At the r2SCAN meta-GGA level, the Mg-Pd-Sn compound MgPdSn (space group F-43m) (species: O2) shows a −ΔE_rxn for O2 uptake of 10.95 eV per molecule and a first-step O2 uptake by mass of 2.1 %.

According to DFT (PBEsol), Nb3Sb (space group Pm-3n) has a calculated electronic band gap of 0.00 eV. As measured, it has a band gap of 0 eV (a metal, no gap).

According to HSE06 hybrid DFT, K2IBr3 (space group R-3m) has a calculated electronic band gap of 2.89 eV.

At the r2SCAN meta-GGA level, tetrarooseveltite (bismuth orthoarsenate) shows a volume per atom of 12.7 Å³/atom. As measured, BiAsO4 (I41/a) has a volume of 12.58 Å³/atom (diffraction).

At the HSE06 hybrid DFT level, the Ra-Ba-Pb compound RaBaPb (space group Pnma) shows a formation enthalpy of -0.58 eV atom⁻¹.

According to r²SCAN+rVV10, Cs2CrS2F4 (space group C2/m) has a calculated E_g^dir of 0.51 eV.

According to an independent-particle absorption spectrum (r²SCAN+rVV10, shifted to HSE06's gap), NbSiCl8 (space group C2/m) (gap: HSE06, wavelength: 589, thickness: 500) has a calculated absorption onset relative to the band gap of 1.24 eV, a spread of the absorption onset energy E_onset between polarisations of 0.42 eV, an α(589 nm) of 0.00 per μm, a photovoltaic efficiency limit for an absorber thickness of 500 nm of 1.8 %, a n(589 nm) of 2.04 and a double refraction for 589 nm light of 0.325.

At the linear response in PBEsol level, the Sr-Ag compound SrAg2 (space group Imma) shows an electron-phonon coupling strength of 0.17.

According to DFT-LDA, ZnTe (zinc telluride) has an energy relative to wurtzite of -5.84 meV atom⁻¹.

At the r2SCAN meta-GGA level, CaMgSi (calcium magnesium silicide) (space group I4/mmm) shows a volume per atom of 23.4 Å³/atom. As measured, CaMgSi (Pnma) has a volume of 22.68 Å³/atom (100 K, diffraction).

According to r2SCAN meta-GGA, the Zr-Be-Ga compound Zr6BeGa3 (space group Amm2) has a volumetric mass density of 6.57 g/cm^3, a decomposition energy (negative if stable) of 41 meV atom⁻¹, a cohesive energy (E_coh) of 5.11 eV atom⁻¹ and a density of states at the Fermi level of 0.98 per eV per atom.

According to PBE+D3(BJ), Se_Cl in orthorhombic calcium dichloride (space group Pnnm) (sublattice concentration 1/16) has a total magnetization of the cell of 1 μ_B and a maximum site-projected spin moment of 0.885 μ_B.

According to DFT (PBE), Ba4Zn2AsPBi2 (space group Cm) (+1.5% biaxial strain parallel to (001)) has a calculated smallest valence-to-conduction band gap at the same k-point of 0.395 eV.

At the r2SCAN meta-GGA level, Si(BO3)Cl (space group P-1) shows an exfoliation energy per unit area of 4.2 meV Å⁻².

According to DFT (PBEsol), the Zr-Tc compound Zr2Tc (space group I4/mmm) has an electron-phonon resistivity at 300 K along the direction of highest conductivity of 31.44 μΩ·cm, a resistivity anisotropy ρ_max/ρ_min of 1.30, a phonon contribution to the electrical resistivity at 77 K (Ziman formula) of 5.56 μΩ·cm, a phonon-limited (1/ρ)(dρ/dT) at T = 300 K of 0.358 % per K, a Drude transport lifetime τ_tr at T = 300 K of 6.5 fs and an unscreened plasma energy ħω_p calculated with the PBEsol functional of 4.72 eV.

According to PBE+D3, AgGaTe2 (silver gallium ditelluride) (space group I-42d) has a CBM effective mass of 0.04 m₀.